Computed values

Calculations on HfBeF6 (Cmcm, No. 63) with r2SCAN meta-GGA (remark: without LO-TO splitting) yield a maximum zone-center phonon frequency (no LO-TO splitting) of 857 1/cm.
Calculations on 2H-Ag with GGA-PBE yield an average DOS within approximately ±0.2 eV of the Fermi level of 0.276 states/eV per atom and an avg. Fermi velocity v_F of 13.00 10⁵ m/s.
Calculations on TaO2F (Pmma) with r²SCAN+rVV10 yield a formation energy from the elements of -3.26 eV atom⁻¹.
Calculations on Si2GeSn (R3m) (+4.5% shear strain between [11-20] and [0001]) with GGA-PBEsol yield an average nearest-neighbor distance of 2.444 angstrom, a smallest first-neighbour distance of silicon of 2.396 angstrom and a longest center-to-vertex distance in the Si coordination polyhedron of 2.594 angstrom.
With r²SCAN+D3(BJ), we obtain for a freestanding sheet of SnHfS4 (P2/m, No. 10) (N = 2 layers) a cleaving energy of 0.31 J m-2.
With DFT-LDA, we obtain for PdTe2 (P-3m1) (-4.5% uniaxial strain along [11-20], other dimensions held) an average DOS within approximately ±0.2 eV of the Fermi level of 0.463 states/eV per atom and an avg. Fermi velocity v_F of 7.189 10⁵ m/s.
With HSE06@PBE, we obtain for a neutral Sb-on-Al antisite (next to 3 As and 1 Sb) in Al2AsSb (R3m) (28-atom cell) a calculated max. energy gap near E_F of 1.014 eV and a calculated E_LUMO − E_HOMO of 1.014 eV.
Calculations on Zr2AsF2 (P-3m1, No. 164) with r²SCAN+rVV10 yield a total magnetic moment per atom of 0.00 μB/atom.
Calculations on BiSbTe3 (R3m) with r²SCAN+rVV10 yield a density ρ of 6.98 g/cc, an energy relative to the most stable decomposition products of 2 meV/atom and a cohesive energy per atom of 2.77 eV atom⁻¹.
With B3LYP, we obtain for 1T-SnS2 ((0001) in-plane biaxial strain of -1%) a calculated lowest direct band-gap energy E_dir of 3.096 eV. When unstrained SnS2 (P-3m1) is measured, the smallest direct gap is 2.88 eV (optical measurement).
With PBEsol+DMFT at 600 K with a fixed double counting, we obtain for CoRh2Ge (I4/mmm, No. 139) (double counting: fixed, kelvin: 600) a magnetic-ion character at the poorer band edge in DMFT, set to 0 if gapless or if a wide band determines the gap of 0.0 % and a DMFT lasting moment m averaged over the Co sites of 1.4 Bohr magnetons.
With r²SCAN+D4, we obtain for ZnThAsN (P4/nmm, No. 129) a V/N of 18.7 Å³ per atom.
With r²SCAN+rVV10, we obtain for Be2OsC6N6 (P-3m1, No. 164) a calculated smallest direct gap of 3.95 eV.
Calculations on Cu2N2IBr (Pmn21, No. 31) with r2SCAN meta-GGA yield a density ρ of 4.31 g/cc, an energy relative to the most stable decomposition products of 7 meV/atom and a cohesive energy per atom of 3.52 eV atom⁻¹.
Calculations on SnTl2Te2 (P1, No. 1) with r²SCAN+rVV10 yield a V/N of 33.5 Å³ per atom.
Calculations on Al3Ta (P4/mmm, No. 123) with GGA-PBE yield a V/N of 16.8 Å³ per atom. In experiments on Al3Ta (I4/mmm), the volume is 15.75 Å³/atom (293 K, diffraction).
Calculations on TaCu3As2I2 (Imm2, No. 44) with GGA-PBE (remark: doubtful: it includes the strain energy of another functional's geometry) yield an energy per atom referenced to the Cmm2 atomic arrangement of 177.6 meV/atom.
With GGA-PBE, we obtain for ordered Sn0.5Ge0.5 (F-43m, No. 216) a calculated band-gap energy of 0.00 eV.
With PBEsol, with faces that a learned potential relaxed and DFT didn't, we obtain for Y2Rh5B2Sb (P4/mbm) an E_form of a 5 nm particle from MLFF-relaxed slabs not re-relaxed in DFT of -0.600 eV atom⁻¹.
Calculations on marcasite-type FeP2 (Pnnm) with WC (remark: doubtful) yield a hole effective mass m_h* harmonically averaged over directions of 3.186 mₑ.
Calculations on CaZn2Al2 (I4/mmm) with PBEsol with the coupling to phonons yield a linear specific heat coefficient of 5.39 mJ/(mol K²).
With r²SCAN+rVV10, we obtain for TiCuF4 (P21/c, No. 14) (remark: the magnetic order is undecided) a total magnetic moment per atom of 0.17 μB/atom.
With r2SCAN meta-GGA, we obtain for PdBaSb (P-6m2, No. 187) a bulk resistivity at room temperature of 29.5 uOhm cm.
Calculations on Co substituting for Cr in Rb2KCrF6 (Fm-3m) (1 in 4) with GGA-PBE yield a net spin magnetic moment per cell of 9 Bohr magnetons and a largest atomic spin magnetic moment of 2.758 Bohr magnetons.